First-principles data

cubic Na3Ca12Bi4Se3Br9 (Pm-3n) by HSEsol → computed band gap 2.23 eV
orthorhombic CdMn3Ti2O8 (P2221) by r2SCAN+U → net spin moment 0.00 μB/atom
rhombohedral Na6IrO6 (R-3) by r²SCAN → Néel temperature 66 K, mean-field transition temperature T_MF 91 K, θ_CW -98 K, energy width of the spin-wave spectrum 16 meV, maximum magnon velocity 8.6 km/s, lowest spin-wave speed c_min 6.4 km/s
monoclinic CdNpVO6 (C2/c) by r2SCAN shifted to the HSE06 gap → static index of refraction (electronic only) 2.02, electronic contribution to the dielectric constant 4.08, n(589 nm) 2.08, zero-frequency electronic birefringence Δn(0) 0.295, optical birefringence at 589 nm 0.312, Abbe value 22
LiGaRh4O8 (F-43m), at 600 K by r²SCAN → ω at 50% κ_ph accumulation (100 nm grains) 100 cm-1, ω at 90% κ_ph accumulation (100 nm grains) 213 cm-1
rhombohedral indium gallium zinc oxide (R3m), -1% uniaxial strain along [0001] by r²SCAN → elastic strain energy 0.693 meV per atom, uniaxial stress σ (positive in tension) -1.895 GPa
hexagonal GdCuO2 (P63/mmc), Sc_Gd, 1 in 8 by r²SCAN → net spin magnetic moment per cell 49 μB, largest single-site spin moment (m_max) 6.911 μB
monoclinic dieuropium trioxide (C2/m) by r²SCAN → pressure coefficient of the band gap dE_g/dP 18.9 meV/GPa, computed dE_g/d ln V -2.19 eV, computed direct-gap volume deformation potential a_V -1.71 eV, normalized volume derivative of the magnetic moment, (V/M)(dM/dV) 0.11, B 116 GPa [observed: bulk modulus = 159 GPa (give or take 9, by x-ray diffraction under pressure)]
Sr2Au3Al (Fmmm) by r²SCAN → Au 5d PDOS per atom integrated over occupied states 9.8, normalized first moment of the occupied Au 5d projected density of states about E_F -4.71 eV, Al 3p PDOS per atom integrated over occupied states 2.6, normalized first moment of the occupied Al 3p projected density of states about E_F -2.47 eV
CaF2(111) [Fm-3m]/YPO4(100) [I41/amd] heterointerface by r2SCAN+rVV10 with HSE06 band edges → valence-band offset (CaF2 minus YPO4) -1.18 eV, conduction-band offset (CaF2 minus YPO4) 0.439 eV
tetradymite-type Sb2Te2Se (R-3m), Zn on Sb's site by a hydrogen-like model (on r2SCAN+rVV10's band mass) (remark: a hydrogen-like estimate) → min(E_T − E_V, E_C − E_T) for the deepest defect level 0.00 eV, ionisation energy of the Zn acceptor (E_A − E_VBM) 0.00 eV
tetragonal Ag6GeO4(SO4) (I41/amd) by r²SCAN → pressure coefficient of the highest-frequency mode 5.0 cm-1/GPa, −∂ln ν/∂ln V for the topmost phonon mode 0.37, min. Grüneisen γ (modes ≥ 50 cm-1) 0.1, K_0 80 GPa